Simulation summary

Within r2SCAN, hexagonal InGaO3 [P63/mmc] is found to have a ΔHf of -1.97 eV per atom.

Ag2ZnGa [I-4m2] was studied in SOGGA11, where its ΔHf equals -0.01 eV per atom.

Within PBEsol, TiNi3 [Fm-3m] is found to have a ΔHf of -0.32 eV per atom. In the lab, TiNi3 (P63/mmc) shows a formation enthalpy of -140.3 kJ/mol.

Within PBEsol, HfAuZnIn [F-43m] is found to have a ΔHf of -0.21 eV per atom.

Y2Rh3PdGa4 [P-4m2] was studied in r2SCAN, where its ΔHf equals -0.86 eV per atom.

Within r2SCAN, ordered In0.5Ga0.5SbO4 [P-1] is found to have a ΔHf of -1.74 eV per atom.

Co2Al5 [R-3m] (magnetic ordering: ferromagnetic) was studied in r2SCAN (remark: doubtful: it includes the strain energy of another functional's geometry), where its ΔHf equals -0.12 eV per atom. In experiments on Co2Al5 (ε, P63/mmc), the formation enthalpy is -294 kJ/mol.

Na2PtS2 [Cmc21] was studied in HSE06+D3, where its ΔHf equals -1.04 eV per atom.

TiMo3CN3 [Pm-3m] was studied in HSE06, where its ΔHf equals -0.40 eV per atom.

Within r2SCAN, CsH2ClF8 [P-1] is found to have a ΔHf of -1.39 eV per atom.

Within TM, WRu2Cu [Cmcm] (remark: doubtful: it includes the strain energy of another functional's geometry) is found to have a ΔHf of 0.11 eV per atom.

Within r2SCAN, SrPt4B4 [I4/m] is found to have a ΔHf of -0.47 eV per atom.

CaPdCuGa2 [I-4m2] was studied in vdW-DF-C09 (remark: doubtful: it includes the strain energy of another functional's geometry), where its ΔHf equals -0.49 eV per atom.

Within HSE06, LiMgCdInTe4 [I-4] is found to have a ΔHf of -0.79 eV per atom.

Within r2SCAN+rVV10, WAl2As4 [P21] is found to have a ΔHf of -0.28 eV per atom.

Sc6AsSe2S3 [C2/m] was studied in r2SCAN, where its ΔHf equals -1.94 eV per atom.

Within RPA@r2SCAN, bismuth monotelluride (BiTe) [P63/mmc] is found to have a ΔHf of 0.25 eV per atom. In the lab, BiTe (P-3m1) shows a formation enthalpy of -34 kJ/mol (298 K, EMF of concentration cells).

Within r2SCAN, La2Mg4RhIr [Amm2] is found to have a ΔHf of -0.49 eV per atom.

Within WC, CoSi2 [P4/mmm] is found to have a ΔHf of -0.42 eV per atom. Experimentally, CoSi2 (Fm-3m) has a formation enthalpy of -24.6 kcal/mol (298 K).

Within r2SCAN+rVV10, ordered Mg0.5Zn0.5Pd [P4/mmm] (remark: doubtful: it includes the strain energy of another functional's geometry) is found to have a ΔHf of -0.65 eV per atom.

ErBiW2O9 [Pnma] was studied in r2SCAN, where its ΔHf equals -2.52 eV per atom.

Within BEEF-vdW, Ni7Zn3 [C2/m] is found to have a ΔHf of -0.14 eV per atom.

barium magnesium tantalate (Ba3MgTa2O9) [P-3m1] was studied in rev-vdW-DF2, where its ΔHf equals -3.23 eV per atom.

ordered Ba2Si0.5Ge0.5Te4 [Pm] was studied in r2SCAN, where its ΔHf equals -1.26 eV per atom.